{"compound": "Pu2Au3Al4Si2", "space_group": "Cmmm", "method": "r2SCAN", "E_above_hull [meV atom⁻¹]": 0.0, "cohesive energy [eV atom⁻¹]": 4.31, "D(E_F) [per eV per atom]": 0.71, "band value of the electronic specific heat coefficient [mJ/(mol K²)]": 18.3, "density [g/cm3]": 9.69, "heat of formation with spin-orbit effects included [eV atom⁻¹]": -0.658}
{"compound": "Co1 O3 Sr1", "space_group": "Cmc21, orthorhombic", "lab value": "Co1 O3 Sr1 (Pm-3m): Sommerfeld coefficient = 45.7 mJ/(mol K²) (from the heat capacity, on a polycrystal); Co1 O3 Sr1 (perovskite, Pm-3m): density = 5.605 g/cm³ (from unit-cell volume)", "method": "r2SCAN+U", "E_above_hull [meV atom⁻¹]": 56, "D(E_F) [per eV per atom]": 0.10, "band value of the electronic specific heat coefficient [mJ/(mol K²)]": 1.15, "density [g/cm3]": 5.66}
{"compound": "Mg3HfIn4", "space_group": "I4/mmm", "method": "r2SCAN", "E_above_hull [meV atom⁻¹]": 55, "cohesive energy [eV atom⁻¹]": 2.76, "D(E_F) [per eV per atom]": 0.40, "band value of the electronic specific heat coefficient [mJ/(mol K²)]": 7.44, "density [g/cm3]": 6.73, "heat of formation with spin-orbit effects included [eV atom⁻¹]": -0.131}
{"compound": "C4 Cu1 Zr6", "space_group": "Cmcm, orthorhombic", "method": "r2SCAN", "E_above_hull [meV atom⁻¹]": 9, "cohesive energy [eV atom⁻¹]": 7.04, "D(E_F) [per eV per atom]": 0.38, "band value of the electronic specific heat coefficient [mJ/(mol K²)]": 9.9, "density [g/cm3]": 6.64}
{"compound": "Fe1 O8 Pt1 Sr4", "space_group": "Cmmm, orthorhombic", "method": "r2SCAN+U", "E_above_hull [meV atom⁻¹]": 6, "D(E_F) [per eV per atom]": 0.40, "band value of the electronic specific heat coefficient [mJ/(mol K²)]": 13.2, "density [g/cm3]": 6.31, "heat of formation with spin-orbit effects included [eV atom⁻¹]": -2.368}
{"compound": "Bi1 P2 Pd7", "space_group": "I4/mmm, tetragonal", "method": "r2SCAN", "E_above_hull [meV atom⁻¹]": 46, "cohesive energy [eV atom⁻¹]": 4.20, "D(E_F) [per eV per atom]": 0.49, "band value of the electronic specific heat coefficient [mJ/(mol K²)]": 11.5, "density [g/cm3]": 10.48, "heat of formation with spin-orbit effects included [eV atom⁻¹]": -0.398}
{"compound": "O2 Sb1 Se2 Sr2", "space_group": "C2/m, monoclinic", "method": "r2SCAN", "E_above_hull [meV atom⁻¹]": 138, "cohesive energy [eV atom⁻¹]": 4.33, "D(E_F) [per eV per atom]": 0.28, "band value of the electronic specific heat coefficient [mJ/(mol K²)]": 4.69, "density [g/cm3]": 5.22, "heat of formation with spin-orbit effects included [eV atom⁻¹]": -1.918}
{"compound": "Cu3 Ga4 Sr2 Zn1", "space_group": "P-4m2, tetragonal", "method": "r2SCAN", "E_above_hull [meV atom⁻¹]": 58, "cohesive energy [eV atom⁻¹]": 3.14, "D(E_F) [per eV per atom]": 0.44, "band value of the electronic specific heat coefficient [mJ/(mol K²)]": 10.4, "density [g/cm3]": 6.20}